First-principles data

Q: What does r2SCAN+rVV10 give for B19 PdTi?
A: The unit-cell edge length a is 4.490 Å, the unit cell dimension b is 2.828 Å and the lattice parameter c is 4.838 Å.
Experimentally, it has a = 4.55 Å (powder, X-ray diffraction, on the paper's own axes).

Task: estimate the hybrid DFT (HSE06) result for BaY2CuO5 in Pnma.
Answer: unit-cell edge length a 12.139 Å, unit cell dimension b 5.648 Å and lattice parameter c 7.156 Å
Experimentally, BaY2CuO5 (Pnma) has a = 12.175, b = 5.659, c = 7.129 Å (293 K, diffraction, on the paper's own axes).

Task: estimate the DFT-PBEsol result for GdLaO<sub>2</sub> in C2/m.
Answer: unit-cell edge length a 6.045 Å, unit cell dimension b 3.484 Å, lattice parameter c 6.151 Å, ρ<sub>calc</sub> 8.902 g/cm^3, mean nearest-neighbour distance 2.432 Å and avg. distance from O to its 6 NNs 2.488 Å

Q: What does vdW-DF2 give for beta-BMn?
A: The unit-cell edge length a is 5.570 Å, the unit cell dimension b is 3.003 Å and the lattice parameter c is 4.171 Å.
Experiment gives it a = 5.56, b = 2.977, c = 4.145 Å (diffraction, on the paper's own axes).

Task: estimate the DFT (r2SCAN) result for N<sub>3</sub>Ti<sub>2</sub>Y in I4/mmm (at 4.5 GPa).
Answer: unit-cell edge length a 3.170 Å, lattice parameter c 13.21 Å, ρ<sub>calc</sub> 5.672 g/cm^3, mean nearest-neighbour distance 2.078 Å, d<sub>min</sub>(Y–first shell) 2.242 Å and maximum distance from Y to its first-shell neighbors 2.330 Å

Task: estimate the DFT-PBEsol result for Nb8V in I4/mmm.
Answer: unit-cell edge length a 9.725 Å, lattice parameter c 3.235 Å, ρ<sub>calc</sub> 8.621 g/cm^3 and mean nearest-neighbour distance 2.770 Å

Task: estimate the DFT (r2SCAN) result for a Sn-for-As substitution (Sn<sub>As</sub>) in As<sub>2</sub>Sr<sub>4</sub>Te in I4<sub>1</sub>/amd (1 in 8).
Answer: unit-cell edge length a 9.262 Å, lattice parameter c 13.79 Å, average bond length at the dopant site (6 nearest neighbors) 3.291 Å and ΔV/V (per-atom volumes) 1.394 %

Task: estimate the DFT-PBEsol result for AgCo<sub>4</sub> in I4/m.
Answer: unit-cell edge length a 5.673 Å, lattice parameter c 3.614 Å, ρ<sub>calc</sub> 9.814 g/cm^3, mean nearest-neighbour distance 2.419 Å, d<sub>min</sub>(Ag–first shell) 2.564 Å and maximum distance from Ag to its first-shell neighbors 2.584 Å

Task: estimate the HSE06+D3 result for a two-dimensional (2D) nanosheet of PSi (two layers, turned 180°, P over a hollow).
Answer: unit-cell edge length a 3.500 Å, mean nearest-neighbour distance 2.253 Å, geometric thickness (center to center of the outermost atoms) 12.19 Å and center-to-center interlayer distance 7.833 Å

Task: estimate the DFT (r2SCAN) result for a Fe-for-Co substitution (Fe<sub>Co</sub>) (site 2 of 2) in Al<sub>2</sub>Co<sub>2</sub>IrPtTi<sub>2</sub> in P-4m2 (12.5% Fe).
Answer: unit-cell edge length a 4.262 Å, lattice parameter c 6.023 Å, average bond length at the dopant site (8 nearest neighbors) 2.613 Å and ΔV/V (per-atom volumes) -0.227 %

Q: What does DFT (r2SCAN) give for YScTe in P4/nmm?
A: The unit-cell edge length a is 4.245 Å, the lattice parameter c is 8.368 Å, the ρ<sub>calc</sub> is 5.758 g/cm^3 and the mean nearest-neighbour distance is 3.053 Å.

Task: estimate the DFT (r2SCAN) result for a Cd-for-Zn substitution (Cd<sub>Zn</sub>) (site 2 of 3) in O<sub>4</sub>SiZn<sub>2</sub>-V in Imma (1 in 8).
Answer: unit-cell edge length a 5.788 Å, unit cell dimension b 11.57 Å, lattice parameter c 8.485 Å, average bond length at the dopant site (6 nearest neighbors) 2.241 Å and ΔV/V (per-atom volumes) 2.730 %

Task: estimate the hybrid DFT (HSE06) result for NaBO2 in Cmc21 (-3% uniaxial strain along [010]).
Answer: unit-cell edge length a 4.240 Å, unit cell dimension b 11.21 Å, lattice parameter c 4.459 Å, ρ<sub>calc</sub> 2.062 g/cm^3, mean nearest-neighbour distance 1.578 Å and d<sub>min</sub>(Na–first shell) 2.279 Å
Experiment gives unstrained NaBO2 (hexagonal, R-3c) a density of 2.46 g/cm³ (293 K).

Task: estimate the DFT-PBEsol result for spinel Cr<sub>2</sub>CuTe<sub>4</sub> (spins parallel).
Answer: unit-cell edge length a 11.01 Å, ρ<sub>calc</sub> 6.757 g/cm^3 and mean nearest-neighbour distance 2.560 Å
When Cr2CuTe4 (spinel, Fd-3m) is measured, a = 11.051 Å (normal spinel) and the density is 6.67 g/cm³.

Q: What does DFT (r2SCAN) give for a Ga-for-Sc substitution (Ga<sub>Sc</sub>) (next to 3 As, 2 S and 1 Sb) in As<sub>3</sub>S<sub>2</sub>SbSc<sub>6</sub> in P-1 (1 in 18)?
A: The unit-cell edge length a is 3.874 Å, the unit cell dimension b is 7.792 Å, the lattice parameter c is 8.634 Å, the average bond length at the dopant site (6 nearest neighbors) is 2.804 Å and the ΔV/V (per-atom volumes) is 0.779 %.

Q: What does DFT (r2SCAN) give for Ge<sub>2</sub>MgPtSr in I-4m2 (+0.75% biaxial strain in the (001) plane)?
A: The unit-cell edge length a is 4.322 Å, the lattice parameter c is 11.07 Å, the ρ<sub>calc</sub> is 7.262 g/cm^3, the mean nearest-neighbour distance is 2.731 Å, the d<sub>min</sub>(Pt–first shell) is 2.628 Å and the maximum distance from Pt to its first-shell neighbors is 2.628 Å.

Task: estimate the DFT-PBEsol result for AsLaS in Pnma.
Answer: unit-cell edge length a 17.49 Å, unit cell dimension b 3.932 Å, lattice parameter c 4.009 Å, ρ<sub>calc</sub> 5.925 g/cm^3 and mean nearest-neighbour distance 2.776 Å

Q: What does DFT (r2SCAN) give for calcite-type MnCO3?
A: The unit-cell edge length a is 4.768 Å and the lattice parameter c is 15.593 Å.
As measured, it has a = 4.777, c = 15.66 Å (rhodochrosite, synthetic).

Task: estimate the DFT (r2SCAN) result for AlFe<sub>4</sub>Si<sub>2</sub>V in R3m (-1.6% uniaxial strain along [0001]).
Answer: unit-cell edge length a 3.941 Å, lattice parameter c 37.96 Å, ρ<sub>calc</sub> 6.976 g/cm^3, mean nearest-neighbour distance 2.332 Å, d<sub>min</sub>(Fe–first shell) 2.284 Å and maximum distance from Fe to its first-shell neighbors 2.827 Å

Task: estimate the DFT (r2SCAN) result for a Zr-for-Ta substitution (Zr<sub>Ta</sub>) in Mo<sub>2</sub>TaVW<sub>4</sub> in P-4m2 (1 in 4).
Answer: unit-cell edge length a 4.469 Å, lattice parameter c 6.326 Å, average bond length at the dopant site (8 nearest neighbors) 2.778 Å and ΔV/V (per-atom volumes) 0.518 %

Q: What does DFT (r2SCAN) give for Co<sub>2</sub>CuTi<sub>3</sub> in P4/mmm (+1.5% biaxial strain in the (001) plane)?
A: The unit-cell edge length a is 3.060 Å, the lattice parameter c is 8.909 Å, the ρ<sub>calc</sub> is 6.471 g/cm^3, the mean nearest-neighbour distance is 2.612 Å, the d<sub>min</sub>(Co–first shell) is 2.599 Å and the maximum distance from Co to its first-shell neighbors is 2.626 Å.

Task: estimate the DFT-PBEsol result for CsCl-type HoRh.
Answer: unit-cell edge length a 3.355 Å
Experiment gives it a = 3.388 Å.

Task: estimate the DFT-PBEsol result for a Cu-for-Pd substitution (Cu<sub>Pd</sub>) in AuGa<sub>2</sub>PdSr in Cmme (1 in 6).
Answer: unit-cell edge length a 6.296 Å, unit cell dimension b 6.269 Å, lattice parameter c 10.22 Å, average bond length at the dopant site (4 nearest neighbors) 2.434 Å and ΔV/V (per-atom volumes) -0.172 %

Q: What does DFT (r2SCAN) give for LuO<sub>6</sub>SbSr<sub>2</sub> in C2/m?
A: The unit-cell edge length a is 10.00 Å, the unit cell dimension b is 5.798 Å, the lattice parameter c is 5.836 Å, the ρ<sub>calc</sub> is 6.823 g/cm^3, the mean nearest-neighbour distance is 2.115 Å and the interaxial angle β in the conventional cell is 125.2 degrees.
Experimentally, LuO6SbSr2 (cubic, Fm-3m) has a density of 6.9 g/cm³.

Q: What does DFT (r2SCAN) give for AsLa<sub>2</sub>P<sub>4</sub>Sc<sub>3</sub> in Imm2 (+2.4% biaxial strain in the (010) plane)?
A: The unit-cell edge length a is 4.095 Å, the unit cell dimension b is 5.681 Å, the lattice parameter c is 20.48 Å, the ρ<sub>calc</sub> is 4.263 g/cm^3, the mean nearest-neighbour distance is 2.807 Å and the d<sub>min</sub>(As–first shell) is 2.768 Å.

Q: What does DFT (r2SCAN) give for BaO<sub>6</sub>PbW in P312?
A: The unit-cell edge length a is 5.539 Å, the lattice parameter c is 5.587 Å, the ρ<sub>calc</sub> is 6.984 g/cm^3, the mean nearest-neighbour distance is 2.046 Å, the d<sub>min</sub>(O–first shell) is 1.930 Å and the maximum distance from O to its first-shell neighbors is 2.168 Å.

Q: What does vdW-DF2 give for SSeZr in P3m1?
A: The unit-cell edge length a is 3.846 Å and the lattice parameter c is 6.253 Å.

Q: What does DFT (r2SCAN) give for a Bi-for-S substitution (Bi<sub>S</sub>) (site 8 of 8) in MgS<sub>4</sub>Zn<sub>3</sub> in P3m1 (12.5% Bi)?
A: The unit-cell edge length a is 3.878 Å, the lattice parameter c is 26.29 Å, the average bond length at the dopant site (4 nearest neighbors) is 2.695 Å and the ΔV/V (per-atom volumes) is 5.384 %.

Q: What does DFT (r2SCAN) give for MoSi2-type CuHf<sub>2</sub> in I4/mmm?
A: The unit-cell edge length a is 3.159 Å and the lattice parameter c is 11.143 Å.
In experiments on it, a = 3.17, c = 11.133 Å (diffraction).

Task: estimate the DFT (r2SCAN) result for a Ga-for-Si substitution (Ga<sub>Si</sub>) (site 2 of 3) in GeSiW in Fmm2 (1 in 12).
Answer: unit-cell edge length a 4.621 Å, unit cell dimension b 4.621 Å, lattice parameter c 24.10 Å, average bond length at the dopant site (10 nearest neighbors) 2.686 Å and ΔV/V (per-atom volumes) 0.418 %

Task: estimate the PBE0 result for PbPt in P6<sub>3</sub>/mmc.
Answer: unit-cell edge length a 4.307 Å and lattice parameter c 5.495 Å
Measurements on it find a = 4.258, c = 5.467 Å (anti-NiAs type, 298 K).

Q: What does DFT (r2SCAN) give for a Bi-for-Sb substitution (Bi<sub>Sb</sub>) in AuSbSn in F-43m (1 in 8)?
A: The unit-cell edge length a is 6.802 Å, the average bond length at the dopant site (4 nearest neighbors) is 3.015 Å and the ΔV/V (per-atom volumes) is 0.543 %.